First-principles data

crystal	space group	case	method	remark	result	measured
intermetallic SrRhZn4	Pmma	-	DFT-r2SCAN	-	principal EFG component V_zz at the Sr site -1.65 ×10²¹ V/m²; Sr-site field-gradient asymmetry parameter 0.82; unsigned quadrupole coupling constant (QCC) of Sr 12.2 MHz; highest Sr NQR frequency 1.91 MHz; principal EFG component V_zz at the Rh site -6.11 ×10²¹ V/m²; Rh-site field-gradient asymmetry parameter 0.48	-
Hf4C3O	Cmmm	-	DFT-HSE06	-	N(E) within ~0.2 eV of E_F 0.183 states/eV per atom	-
wurtzite GaN	-	-	rev-vdW-DF2	-	isotropic shear modulus 105 GPa; effective isotropic Young modulus Y 263 GPa; ν_iso 0.252; elastic stiffness constant C11 331 GPa; elastic stiffness constant C12 118 GPa; elastic stiffness constant C13 83.0 GPa	shear modulus = 118 GPa, Young's modulus = 295 GPa (nanoindentation), Poisson's ratio = 0.183 (298 K), C11 = 373 GPa (wurtzite, 300 K), C12 = 145 GPa (wurtzite), C13 = 103.7 GPa (wurtzite, 0 K, antenna-transmission acoustic resonance)
intermetallic La2Zn2InGa	P3m1	-	DFT-r2SCAN	-	In 5s orbital occupancy per atom 1.3; occupied In 5s band centre relative to E_F -5.70 eV; In 5p orbital occupancy per atom 2.7; occupied In 5p band centre relative to E_F -1.73 eV; Ga 4s orbital occupancy per atom 1.3; occupied Ga 4s band centre relative to E_F -6.21 eV	-
titanium tin tantalum oxide Ti2SnTaO8	Cmmm	-	r²SCAN+U	-	principal EFG component V_zz at the Ti site 3.93 ×10²¹ V/m²; Ti-site field-gradient asymmetry parameter 0.27; unsigned quadrupole coupling constant (QCC) of Ti 23.5 MHz; highest Ti NQR frequency 5.00 MHz; principal EFG component V_zz at the Sn site -9.01 ×10²¹ V/m²; Sn-site field-gradient asymmetry parameter 0.70	-
calcium phosphide Ca5P8	C2/m	Si substitutional on P, site 4i at 0.45 0 0.34, in the growth that favours it most	r²SCAN with HSE06 band edges	further charges may be stable	formation energy (E_F = E_g/2) -0.07 eV	-
intermetallic PtPdPb	C2/m	-	DFT-HSE06	-	softest optical mode frequency at q = 0 (negative if unstable) 53.54 cm^-1	-
intermetallic Ca2Ag4Zn5	Fmmm	-	DFT-r2SCAN	-	Ag 4d orbital occupancy per atom 9.9; occupied Ag 4d band centre relative to E_F -5.26 eV; Zn 3d orbital occupancy per atom 10; occupied Zn 3d band centre relative to E_F -7.55 eV	-
Ag2Al2Se3S(110)	C2	top layer Ag, then Se, from the bulk band edges	DFT-HSE06	-	E_vac − E_CBM 3.7 eV	-
ytterbium manganese germanide YbMnGe	Pnma	-	DFT-r2SCAN	-	logarithmic volume derivative of the magnetic moment 0.37; bulk modulus (K) 65.8 GPa	-
calcium cobalt nickel silicide CaCoNiSi2	I-4m2	-	DFT-PBEsol	-	bulk modulus B 119 GPa	-
intermetallic TaIr5Ga4	P4/mmm	-	DFT-r2SCAN	-	Ta-5d N(E_F) per eV per Ta atom 0.65; Ir-5d N(E_F) per eV per Ir atom 0.24; Ga-4s N(E_F) per eV per Ga atom 0.047; Ga-4p N(E_F) per eV per Ga atom 0.074	-